At the r2SCAN shifted to the HSE06 gap level, ordered Hg₀.₅Cd₀.₅F₃ in R3̄ shows a calculated absorption onset energy minus bandgap of 0.01 eV, a direct optical absorption onset E_onset at 10 μm⁻¹ of 2.25 eV, a direct contribution to the absorption coefficient at 589 nm of 0.00 per μm and an ideal PCE at 0.5 μm absorber thickness (direct transitions only) of 16.6 %.

According to r2SCAN, La₃N₃Se₂Si in R3̄ has a zz component of the Si electric-field-gradient tensor in its principal axis system of 1.35 ×10²¹ V/m² and an EFG asymmetry parameter η at the Si site of 0.28.

According to r2SCAN, CaLaSn₂ in Amm2 has a C44 of 22.3 GPa, a C55 of 19.0 GPa and a C66 of 48.4 GPa.

At the r2SCAN level, Mg₅MnSe₆ in C2/m shows a m*_DOS (electrons) of 0.62 m0, an effective density of states for electrons at room temperature of 1.2e+19 per cm³, a splitting between the lowest CB and the next like-spin CB of 0.37 eV, a m_h of 1.5 m0, a hole density-of-states effective mass of 2.7 m0 and a 300 K effective density of valence-band states N_V of 1.1e+20 per cm³.

According to a hybrid's calculation of manganese's light (HSE06 ΔSCF on r2SCAN+U's structure, scaled to measurement), InO₅PZn in Pnnm has a Mn²⁺ photoluminescence (PL) energy of 1.73 eV.

According to r2SCAN+rVV10, Ac₂S₆Tl₂U in C2/m has a mean atomic volume of 31.7 A^3/atom.

According to r2SCAN, Ag₄Al₂Sr₃ in C2/m has a zz component of the Al electric-field-gradient tensor in its principal axis system of 1.88 ×10²¹ V/m², an EFG asymmetry parameter η at the Al site of 0.60, a size of the Al NMR quadrupolar coupling C_Q of 6.68 MHz and a highest zero-field quadrupole resonance frequency of the Al nuclei of 1.89 MHz.

At the r2SCAN level, Bi₃Np in I4/mmm shows a compression modulus of 55 GPa.

According to PBEsol, CuZn2GaTe4 in I-42m (+1.6% biaxial strain in the (100) plane, other dimensions held) has an E_strain of 4.908 meV per atom and an average in-plane stress (tensile positive) of 1.736 GPa.

At the r2SCAN + spin-orbit coupling level, FrH₂P in Pmmn shows a r2SCAN band gap with spin-orbit coupling of 2.15 eV.

At the r2SCAN level, In₅Pd₂Sr in Immm shows a N_4d(E_F) of Sr in states/(eV·Sr atom) of 0.27, a N_4d(E_F) of Pd in states/(eV·Pd atom) of 0.15, a N_5s(E_F) of In in states/(eV·In atom) of 0.046 and a N_5p(E_F) of In in states/(eV·In atom) of 0.27.

At the r2SCAN level, MgFePd6 in P4/mmm shows a net spin moment of 0.59 μB/atom.

According to PBEsol, HfO₃Zn in R3̄ has a static ε_r of 20.9.

At the r2SCAN+rVV10 level, As₂BiLa₄ in Cmcm (remark: metallic, and in good metals electrons carry most of the heat) shows a bulk-to-shear modulus ratio of 2.23, a longitudinal sound velocity v_L of 3.73 km/s, a S-wave velocity V_S of 1.97 km/s, a Debye velocity of 2.21 km/s, a Debye temperature of 205 K and a minimum lattice thermal conductivity of 0.42 W/(m·K).

At the HSE06 level, a chemically disordered alloy of Lu₀.₅Tb₀.₅VO₄ in I4₁/amd (remark: 4f levels left out) shows an energy of the lowest conduction band near the k-point (0, 0, 0.2) above the valence-band top of 4.64 eV.

According to r2SCAN, ZnGa9Al2 in P4/mmm has an imaginary dielectric function ε_2 (interband only) at 0.5 eV of 180, an imaginary dielectric function ε_2 (interband only) at 0.75 eV of 74, an imaginary dielectric function ε_2 (interband only) at 1 eV of 40, an imaginary dielectric function ε_2 (interband only) at 1.25 eV of 24, an imaginary dielectric function ε_2 (interband only) at 1.5 eV of 20 and an imaginary dielectric function ε_2 (interband only) at 2 eV of 16.